Simulation summary

| formula | symmetry | system | measured | functional | result |
|---|---|---|---|---|---|
| NaMg$_2$InSe$_4$ | #121 | (100) facet, 15.6 Å film | - | PBEsol+D3 | E$_{vac}$ − E$_{CBM}$ 4.2 eV |
| Hf$_2$GaSi | #11 | - | - | r2SCAN | bulk modulus B 145 GPa |
| Sr2ZnF6 | P21/c | - | - | r²SCAN with spin–orbit coupling | spin-orbit-induced spin splitting in the valence band 0.00 meV; linear-in-k valence-band spin-splitting parameter 0.00 eV Å; spin splitting Δ$_{CB}$ 0.00 meV; CB spin-splitting coefficient α 0.00 eV Å |
| Mg$_2$ScTaO$_6$ | #146 | - | - | r²SCAN+rVV10 | heat of formation -3.3 eV per atom |
| orthorhombic yttrium orthoferrite | #62 | - | a = 5.591, b = 7.604, c = 5.282 Å (powder XRD, on the paper's own axes) | B3LYP | a-axis lattice constant 5.629 Å; cell parameter along the b axis 7.686 Å; cell parameter along the c axis 5.319 Å |
| Bi$_2$O(SeO$_4$)$_2$ | #2 | - | - | r2SCAN | convex hull distance ΔE$_{hull}$ 0.0 meV per atom; cohesive energy 3.69 eV per atom; ρ 6.18 g/cm3; ΔH$_f$ (incl. SOC) -0.906 eV per atom |
| AlInSi$_2$O$_7$ | #5 | - | - | HSE06 | mean atomic volume 11 Å3/atom |
| potassium manganese phosphate | #2 | - | - | r²SCAN+U | Pugh's ductility index (B/G) 1.90; longitudinal sound velocity 4.33 km/s; transverse sound velocity 2.41 km/s; Debye sound velocity v$_D$ 2.68 km/s; Debye temperature 324 K; minimum lattice thermal conductivity κ$_{min}$ 0.84 W/(m·K) |
| CaHgO2 | R-3m | - | - | MVS | calculated electronic band gap 2.8 eV |
| film of aluminum on aluminum antimonide (001) | - | - | - | r2SCAN | interfacial energy 1.03 J m⁻² |
| Magnéli phase Ti$_5$O$_9$ | - | - | - | r²SCAN+U shifted to the HSE06 gap | calculated E$_{onset}$ − E$_g$ 0.02 eV; optical absorption edge at 10 μm⁻¹ (direct transitions only) 1.47 eV; photovoltaic efficiency limit of a 0.5 μm film from direct optical transitions 32.6 % |
| NiGeAsO$_6$ | #163 | - | - | r²SCAN+U | EFG V$_{zz}$ (Ni) 1.10 ×10²¹ V/m²; Ni-site field-gradient asymmetry parameter 0.00; unsigned quadrupole coupling constant (QCC) of Ni 4.31 MHz; highest ν$_{NQR}$(Ni) 2.16 MHz; EFG V$_{zz}$ (Ge) 2.93 ×10²¹ V/m²; Ge-site field-gradient asymmetry parameter 0.00 |